Within r²SCAN+rVV10, monoclinic AuYSrTe₃ in No. 11 is found to have a mean Bader charge on strontium atoms of 1.48 e, a mean Bader charge on yttrium atoms of 1.86 e, a mean Bader charge on gold atoms of -0.36 e and a mean Bader charge on tellurium atoms of -0.99 e.
a GdB₆ contact on AlGaN₂(0001) was studied in r²SCAN with HSE06 band edges (remark: this method failed its lab check; 4f levels left out), where its Schottky barrier Φn equals 0.38 eV and its Schottky barrier Φp equals 3.81 eV.
hexagonal CdOHCl in No. 186 was studied in r²SCAN+rVV10, where its hole self-trapping energy equals 0.45 eV and its ε_STH − ε_VBM equals 2.10 eV.
hexagonal Ru₃Ta in No. 194 was studied in SevenNet-0 (machine-learned potential), where its volume per atom equals 14.9 Å³/atom.
monoclinic ZrCaRb₂Se₄ in No. 10 was studied in DFT-HSE06, where its computed band gap equals 1.55 eV.
tetragonal NiTi₂ in No. 139 (lattice fixed to that of Ti₂Au) was studied in DFT-PBEsol, where its (ρλ)_ab equals 12.72 10⁻¹⁶ Ω m² and its ρ × λ parallel to the c axis equals 7.822 10⁻¹⁶ Ω m².
monoclinic ZnCuAg₂Ba₂F₁₄ in No. 15 was studied in r²SCAN+U, where its main component Vzz of the EFG tensor at Ag equals -2.54 ×10²¹ V/m², its asymmetry parameter of the electric field gradient at Ag equals 0.28, its main component Vzz of the EFG tensor at Ba equals -3.92 ×10²¹ V/m², its asymmetry parameter of the electric field gradient at Ba equals 0.54, its Ba NQCC (absolute value) equals 22.4 MHz and its position of the highest-frequency peak in the barium NQR spectrum equals 11.7 MHz.
tetragonal Zn₂Ni₉Ca in No. 127 was studied in DFT-r2SCAN, where its volume per atom equals 12.5 Å³/atom.
a (001)-oriented monoclinic SnRbCl₃ surface in No. 11 (7.8 Å thick film) was studied in DFT-HSE06, where its CBM depth below vacuum equals 1.52 eV.
orthorhombic MgCdSTe in No. 25 (ε_biax = -0.75% in the (100) plane) was studied in DFT-r2SCAN (remark: without LO-TO splitting), where its highest-frequency Γ mode without LO–TO splitting equals 324 cm^-1.
Within DFT-r2SCAN, tetragonal AuPdNiTi in No. 119 is found to have an Au 5d orbital occupancy per atom of 9.6 and a DOS-weighted average of E − EF over occupied Au 5d states of -5.44 eV.
Within DFT-HSE06, a (103)-oriented tetragonal PtLa₂O₂ surface in No. 139 (outermost layer O, subsurface La, from the bulk band edges) is found to have a surface ionization potential (IP) of 3.72 eV.
Within DFT-r2SCAN, monoclinic Be₂Ge₂As₃P in No. 5 (temperature: 300 K) is found to have a phonon frequency below which 50% of the heat is carried for a grain size of 100 nm of 89 cm^-1 and a phonon frequency below which 90% of the heat is carried for a grain size of 100 nm of 160 cm^-1.
orthorhombic Zr₆C₂O in No. 58 was studied in DFT-r2SCAN, where its bulk modulus K equals 152 GPa.
Free carriers (electrons) in rhombohedral Sb₂Se₂S in No. 166 was studied in HSE06 with spin–orbit coupling, where its peak thermoelectric power factor per relaxation time at room temperature equals 1.8 ×10¹⁰ W/(m K² s) and its peak thermoelectric power factor per relaxation time at 600 K equals 6.4 ×10¹⁰ W/(m K² s).
monoclinic Al₃Ir₇ in No. 12 (+2% biaxial (010) strain at constant perpendicular cell length) was studied in MS-PBEl, where its density of states N(E) averaged over approximately EF ± 0.2 eV equals 0.579 states/eV per atom.
Within DFT-r2SCAN, hexagonal Pt₆AmB₂ in No. 191 is found to have a mean Bader charge on americium atoms of 1.56 e, a mean Bader charge on platinum atoms of -0.43 e and a mean Bader charge on boron atoms of 0.50 e.
monoclinic FeZrScSiGe in No. 8 was studied in DFT (LDA) (remark: doubtful: it includes the strain energy of another functional's geometry), where its ΔE_mix vs. C2/m ScZrFeGe₂ and C2/m ScZrFeSi₂ equals 0.491 meV/atom.
triclinic V₄CrCoO₁₂ in No. 1 was studied in r²SCAN+U, where its effective density of states in the valence band at room temperature equals 1.3e+20 cm⁻³, its energy separation to the next valence band of the same spin equals 1.31 eV and its depth of the opposite-spin valence-band top below the VBM equals 2.07 eV.
orthorhombic Rh₃TiZr₂ in No. 71 was studied in DFT-r2SCAN, where its computed band gap equals 0.00 eV.
Within DFT-HSE06, hexagonal MoN₂ in No. 194 (at 7.5 GPa) is found to have a computed band gap of 1.68 eV.
The In_Sn defect in monoclinic SnHfSi₂O₇ in No. 5 was studied in r²SCAN with HSE06 band edges, where its FWHM at room temperature of the luminescence from hole capture by a centre of charge -1 equals 0.71 eV.
a (010)-oriented orthorhombic SnCuNb surface in No. 62 (7.8 Å thick film) was studied in optB88-vdW, where its computed band gap equals 0.00 eV.
monoclinic RbZnH₂Se₂O₆Br in No. 13 was studied in DFT-HSE06, where its clamped-ion dielectric permittivity ε(∞) equals 2.81, its refractive index equals 1.68, its optical birefringence equals 0.072, its sub-gap reflectivity R equals 0.064 and its clamped-ion polarisability equals 19.1 Å³ per formula unit.
In the lab, MgSiAs2 (I-42d) shows a band gap of 1.83 eV. Within sX-LDA, chalcopyrite MgSiAs₂ is found to have a computed smallest valence-to-conduction band gap at the same k-point of 1.547 eV.
Within DFT-r2SCAN, tetragonal Ir₄FeLa₂P₃ in No. 115 is found to have a max. atomic-sphere spin moment ms of 2.82 μ_B.
Ti3Rh4Cu in R-3m was studied in DFT-r2SCAN, where its Ti 3d orbital occupancy per atom equals 2.7, its DOS-weighted average of E − EF over occupied Ti 3d states equals -3.18 eV, its Rh 4d orbital occupancy per atom equals 8.3, its DOS-weighted average of E − EF over occupied Rh 4d states equals -3.59 eV, its Cu 3d orbital occupancy per atom equals 9.7 and its DOS-weighted average of E − EF over occupied Cu 3d states equals -2.89 eV.
tetragonal Rh₂SrSb₂ in No. 139 was studied in DFT-r2SCAN, where its unscreened plasma frequency equals 3.95 eV, its vF,rms equals 4.68 ×10⁵ m/s, its product of electrical resistivity ρ and carrier mean free path λ equals 16.8 ×10⁻¹⁶ Ω m², its lowest free-carrier plasma energy equals 3.68 eV, its largest intraband plasma frequency equals 4.43 eV and its ρλ product along the best axis equals 15.8 ×10⁻¹⁶ Ω m².
orthorhombic ThAuNaTe₃ in No. 63 was studied in r²SCAN+rVV10, where its effective mass of holes in the a direction equals 0.23 m_e and its mh* (∥ c) equals 1.1 m_e.
Within r²SCAN+rVV10, triclinic Re₂AgO₈ in No. 2 is found to have a convex hull distance ΔE_hull of 59 meV/atom, a cohesive energy of 5.21 eV atom⁻¹, a ρ_calc of 5.60 g/cc and a SOC-corrected formation energy of -1.383 eV atom⁻¹.
monoclinic Ba₃Si₂P₄ in No. 15 (temperature: 600 K) was studied in r²SCAN+rVV10, where its a-axis lattice thermal conductivity of a single 100 nm grain equals 0.61 W/(m·K), its lattice thermal conductivity along the b axis within a single 100 nm grain equals 0.55 W/(m·K) and its lattice thermal conductivity along the c axis within a single 100 nm grain equals 0.53 W/(m·K).
Within r²SCAN+rVV10, orthorhombic UCsTe₆ in No. 62 is found to have a nearest-neighbour spacing d(Te–Te) of 2.81 Å, a closest U–Te contact distance of 3.04 Å and a closest Cs–Te contact distance of 3.80 Å.